r2SCAN meta-GGA predicts that TlCoS2 (R-3m) has a mass density of 7.27 g/cm3, a ΔE vs. competing phases of 82 meV/atom, a cohesion energy of 3.58 eV/atom and a Fermi-level density of states of 0.41 per eV per atom.

r2SCAN meta-GGA predicts that Ga2AlN3 (P3m1) ((0001) plane strained biaxially by +2%) has a V/N of 11.5 Å3/atom.

r2SCAN meta-GGA predicts that Na6UMg2P (Pmmn) has a mass density of 2.29 g/cm3, a ΔE vs. competing phases of 108 meV/atom, a cohesion energy of 2.03 eV/atom and a Fermi-level density of states of 0.53 per eV per atom.

r2SCAN meta-GGA gives La7As2Se6 (Fm-3m) a magnetization M of 0.00 μB/atom.

HSE06 hybrid DFT gives KAsF6 (P-31c) a V/N of 18.4 Å3/atom. In experiments on KAsF6 (R-3), the volume is 14.17 Å³/atom (291 K, diffraction).

r2SCAN meta-GGA predicts that Mg2InCr3S8 (R-3m) has a mass density of 3.46 g/cm3, a ΔE vs. competing phases of 18 meV/atom and a cohesion energy of 4.03 eV/atom.

r2SCAN meta-GGA gives LiMg5Ni2O8 (P4/mmm) a site magnetic moment (max.) of 1.32 μB, a saturation magnetization of 0.00 T, a magnitude of the spin polarisation of the Fermi-level density of states of 0.0 % and an energy change from FM to the most stable non-FM ordering of -66 meV per magnetic atom.

PBE+D3(BJ) predicts that MgZn2S3 (P3m1) has a calculated widest gap in the density of states around EF of 2.343 eV and a calculated occupied-unoccupied gap of 2.343 eV.

r2SCAN meta-GGA predicts that TaVC2 (P63/mmc) has a mass density of 10.61 g/cm3, a ΔE vs. competing phases of 148 meV/atom, a cohesion energy of 7.46 eV/atom and a Fermi-level density of states of 0.39 per eV per atom.

DFT (PBEsol) gives SrAg2As2 (I4/mmm) a ρel-ph (T = 300 K, lowest-resistivity direction) of 73.09 micro-ohm cm, a ρ_max/ρ_min over crystal directions of 1.08, a ρph(77 K) from Ziman's resistivity formula of 16.33 micro-ohm cm, a temperature coefficient of the phonon-limited resistivity at 300 K of 0.34 % per K, a Drude transport lifetime τtr at T = 300 K of 4.5 fs and a PBEsol plasma energy of 3.76 eV.

DFT (PBEsol) predicts that TiSiC2 (P3m1) (remark: doubtful) has an average high-frequency dielectric constant of 14.01 and a long-wavelength index of refraction (isotropic average) of 3.743.

r2SCAN meta-GGA gives Cs2CrTiCl6 (C2/m) (remark: the magnetic order is undecided) a site magnetic moment (max.) of 3.35 μB, a saturation magnetization of 0.00 T and an energy change from FM to the most stable non-FM ordering of -106 meV per magnetic atom.